Simulation summary

At the r2SCAN level, CaIr3Si2 (space group Imma) shows a shear modulus of 101 GPa, an E-modulus of 259 GPa, a Poisson's ratio of 0.28, a crystal density of 11.6 g/cm³, a bulk modulus under hydrostatic loading of 193 GPa and a universal elastic anisotropy index of 0.09.
According to r2SCAN, Gd3Cu3Sb4 (space group I-43d) has a gadolinium electric field gradient (V$_{zz}$) of 6.71 ×10²¹ V/m², an asymmetry parameter of the electric field gradient at Gd of 0.01, a modulus of the gadolinium nuclear quadrupole coupling e²Qq/h of 206 MHz, a highest Gd NQR frequency of 103 MHz, a copper electric field gradient (V$_{zz}$) of 0.147 ×10²¹ V/m² and an asymmetry parameter of the electric field gradient at Cu of 0.25.
According to r2SCAN and r2SCAN+rVV10, hexagonal potassium zinc arsenide (KZnAs) (space group P-6m2) has an ε(0) of 11.5.
According to PBEsol, trigonal ordered Sn$_{0.5}$Si$_{0.375}$Ge$_{0.125}$ (space group P3m1) ((0001) in-plane biaxial strain of +0.75%) has an elastic strain energy of 1.122 meV/atom and a direction-averaged in-plane stress σ$_{ip}$ (positive for tension) of 1.000 GPa.
According to HSE06, orthorhombic SrFe$_2$PN (space group Cmcm) has a theoretical electronic band gap of 0.00 eV.
According to r2SCAN+rVV10, lutetium pyrosilicate (110) (C2/m) with a thorium mononitride (100) (Fm-3m) overlayer (remark: this method failed a lab check: work of separation) has a work of separation of 1.07 J/m2.
At the PET-MAD-S 1.6 (machine-learned potential) level, KSrHgSb (space group F-43m) shows a lowest Γ-point phonon frequency excluding acoustic modes (imaginary reported as negative) of 45.45 cm-1.
At the r2SCAN level, Na5GaGe2 (space group P21/m) shows a compression modulus of 22 GPa.
According to rev-vdW-DF2, orthorhombic Cr$_2$Se$_2$ClI (space group Pmm2) has a lattice constant a of 3.643 Å, a lattice constant b of 4.999 Å, a lattice parameter c of 7.951 Å, a crystal density of 4.866 g/cm³ and a mean NN distance of 2.503 Å.
According to r2SCAN, PrPt5 (space group P6/mmm) has a shear modulus of 78.5 GPa, an E-modulus of 208 GPa, a Poisson's ratio of 0.33, a crystal density of 16.7 g/cm³, a bulk modulus under hydrostatic loading of 198 GPa and a universal elastic anisotropy index of 0.11.
At the HSE06 level, triclinic C$_9$H$_6$N$_2$O$_5$ (space group P-1) shows a theoretical electronic band gap of 2.92 eV.
According to r2SCAN+rVV10, orthorhombic barium gold tin arsenide (BaAuSn$_2$As) (space group Cmcm) has an unscreened Drude plasma energy of 3.09 eV, a lowest unscreened intraband plasma energy over electric-field directions of 3.02 eV, an energy of the lowest-lying plasmon of 11.75 eV, a localised surface plasmon Q factor (−ε$_1$/ε$_2$) for 633 nm light of 0.02, a solar absorptance α$_s$ (opaque) of 43 % and a luminous transmittance T$_{lum}$ for a 10 nm thin film of 26 %.
At the HSE06 level, Ba2CoRuO6 (space group Cm) shows a maximum absolute local magnetic moment on Co (atomic-sphere integration) of 2.92 μ_B, a maximum absolute local magnetic moment on Ru (atomic-sphere integration) of 1.55 μ_B and a maximum absolute local magnetic moment on O (atomic-sphere integration) of 0.25 μ_B.
At the r2SCAN level, tetragonal intermetallic BaAuGa$_3$ (space group I4mm) shows a barium electric field gradient (V$_{zz}$) of 6.08 ×10²¹ V/m², an asymmetry parameter of the electric field gradient at Ba of 0.00, a modulus of the barium nuclear quadrupole coupling e²Qq/h of 34.7 MHz and a highest Ba NQR frequency of 17.3 MHz.
At the a hybrid's calculation of manganese's light (HSE06 ΔSCF on r2SCAN+U's structure, scaled to measurement) level, Ca6HfO8 (space group Fm-3m) shows a Mn²⁺ emission energy of 2.106 eV.
At the r2SCAN level, a lithium/N-terminated diamond(111) Schottky junction shows an areal energy density of the interface of 3.43 J/m2.
At the r2SCAN level, the F$_{\mathrm{i}}$–O$_{\mathrm{i}}$ pair in 4H-carborundum shows a (−/+) thermodynamic transition level above the valence band edge of 0.64 eV.
According to r2SCAN+SOC, the (111) face of cubic intermetallic Ti$_3$In (space group Pm-3m) (7.1 Å slab) has a density of electronic states g(E) within roughly 0.2 eV on either side of the Fermi level of 1.848 states/eV per atom.
At the r2SCAN level, B2 ScIr (space group Pm-3m) shows a median phonon energy weighted by contribution to the resistivity at 77 K of 12 meV.
At the HSE06 + spin-orbit coupling level, the junction between gallium nitride and In$_{0.125}$Al$_{0.25}$Ga$_{0.625}$N, strained to In$_{0.125}$Ga$_{0.875}$N (0001) (remark: this method failed a lab check: barrier for holes) shows a hole barrier from the first layer into the second layer of 0.127 eV.
At the PBEsol level, orthorhombic indium(II) sulfide (space group Pnnm) (+1% biaxial (100) strain at constant perpendicular cell length) shows an elastic strain energy of 1.654 meV/atom and a direction-averaged in-plane stress σ$_{ip}$ (positive for tension) of 1.120 GPa.
According to r2SCAN+rVV10, La2YSb2 (space group P4/mbm) has a minimum yttrium–antimony bond distance d$_{min}$ of 3.19 Å and a minimum lanthanum–antimony bond distance d$_{min}$ of 3.21 Å.
According to r2SCAN, CrCoNiGa (space group F-43m) has a magnetic moment per atom of 1.01 μB per atom.
According to optB88-vdW+U+SOC, MnS (space group Cmc21) (on the lattice of MnSe) has a magnetic moment per atom of 0.00 μB per atom.